DFT results

| formula | space group | system | method | remark | result | observed |
|---|---|---|---|---|---|---|
| IrMn3Nb2 | P63/mmc | - | r²SCAN | - | DOS at the Fermi level 0.64 per eV per atom | - |
| Ag8SnSe6 | Pmn21 | - | HSE06 | - | calculated minimum direct band gap 0.84 eV; calculated E_g^SOC 0.80 eV; calculated lowest direct energy gap with spin–orbit effects 0.80 eV | band gap = 0.82 eV, optical gap = 0.83 eV (β', 295 K, absorption edge) |
| CdSe | Pmmn | - | r²SCAN+rVV10 | - | m_h* along a 0.25 mₑ; hole effective mass along c 1.2 mₑ; hole effective mass along b 2.8 mₑ | CdSe (P63mc): hole mass = 0.45 m_e (in the basal plane); CdSe (wurtzite, P63mc): hole mass = 1.1 m_e (along c, A valence band) |
| ordered Ta0.5Nb0.5Se2 | C2/m | - | r²SCAN+rVV10 | - | number of 5d electrons per tantalum atom in filled states 3.8; number of 4d electrons per niobium atom in filled states 4.1; number of 4p electrons per selenium atom in filled states 4.3; mean energy of the filled selenium 4p states measured from the Fermi level -3.65 eV | - |
| La8RhZn2 | C2/m | - | r²SCAN | - | reflectivity at 450 nm 61 %; reflectivity at 550 nm 65 %; reflectivity at 633 nm 66 %; reflectivity at 650 nm 66 % | - |
| C18H26 | P-1 | - | r²SCAN+rVV10 | - | calculated band gap E_g 2.89 eV | - |
| Pb7S6Te | R-3m | - | r²SCAN | doubtful | harmonic average of the effective mass of holes over crystal directions 0.161 mₑ | - |
| KO4Re | I41/a | - | r²SCAN | - | average electron effective mass 3.50 mₑ | - |
| Ag10S11Si3 | P-1 | S-site F (F_S), Wyckoff site 2i, x = 0.28, y = 0.16, z = 0.61 | HSE06 | - | (+/-) charge transition level above the VBM 1.68 eV; (+/-) charge transition level below the CBM 0.33 eV | - |
| SrMg2ZnGa | I4mm | - | r²SCAN | - | mean Bader charge on strontium atoms 1.35 e; mean Bader charge on magnesium atoms 1.28 e; mean Bader charge on zinc atoms -1.78 e; mean Bader charge on gallium atoms -2.14 e | - |
| Cl6GaK2Ti | P-1 | - | HSE06 | - | calculated minimum direct band gap 2.81 eV | - |
| PbUO2(SeO3)2 | Pmc21 | C on O's site, site 4c at 0.35 0.35 0.61, in the growth that favours it most | r²SCAN with HSE06 band edges | further charges may be stable | defect formation energy of the +2 charge state for E_F at the valence band edge 2.08 eV; defect formation energy of the +1 charge state for E_F at the valence band edge 3.30 eV; defect formation energy of the 0 charge state for E_F at the valence band edge 4.71 eV; defect formation energy of the -2 charge state for E_F at the valence band edge 12.43 eV | - |
| Ca3MgZn4 | P4/mmm | - | r²SCAN | - | ε″ (interband, 3 eV) 5.7; ε″ (interband, 5 eV) 4.3 | - |
| FePtV | Cmcm | - | r²SCAN+SOC | - | V orbital magnetic moment (spin quantization axis along b) -0.005 μB; Pt orbital magnetic moment (spin quantization axis along b) 0.031 μB; orbital moment of V for a-axis magnetisation 0.001 μB | - |
| AlCaIr2Ti | I-4m2 | - | r²SCAN | - | DOS at the Fermi level 0.53 per eV per atom | - |
| CuLa2Ni3Sb4 | P-4m2 | - | r²SCAN | - | mean atomic volume 20.5 Å³/atom | - |
| Mg2NiO4 | Imma | T = 300 K | r²SCAN+U | - | third-order force as a percentage of the second-order force for classical thermal displacements 14; percentage contribution of four-phonon processes to the scattering of heat-carrying phonons 3; Wigner coherence term as a percentage of total κ_L 1 | - |
| Ca2RhZnO6 | C2/m | at 5 GPa | PBEsol+DMFT | - | largest long-lived d-shell local moment in the paramagnetic state 1.611 μB; instantaneous d-shell moment (maximum over sites) 2.115 μB | - |
| N6Sc5Y | C2/m | N-site O (O_N), 4i site at (0.26, 0, 0.74), under the growth conditions most favorable for the defect | r²SCAN with HSE06 band edges | further charges may be stable; Its formation energy is below zero at every Fermi level, so either the crystal takes up this defect in bulk, or a competing phase that would limit it isn't listed | defect formation energy of the +1 charge state for E_F at the valence band edge -1.46 eV | - |
| Al2MnO4 spinel | - | T = 300 K | r²SCAN+U | - | frequency at which the normalised accumulated lattice thermal conductivity reaches 50% 104 cm-1; frequency at which the normalised accumulated lattice thermal conductivity reaches 90% 317 cm-1 | - |
| Bi2CdSr2 | Cmc21 | - | LAK | - | average electron effective mass 0.04 mₑ | - |
| C10H9CuN3O6PV | P-1 | - | r²SCAN+rVV10 | - | VB effective density of states at room temperature 2.3e+20 per cm³; separation of the two highest valence bands in the VBM spin channel 0.13 eV; depth of the opposite-spin valence-band top below the VBM 0.04 eV | - |
| SnY | Cmcm | - | AM05 | doubtful: it includes the strain energy of another functional's geometry | E_form -0.82 eV per atom | - |
| MnNi2 | I41/amd | - | PBEsol | - | calculated band gap E_g 0.00 eV | - |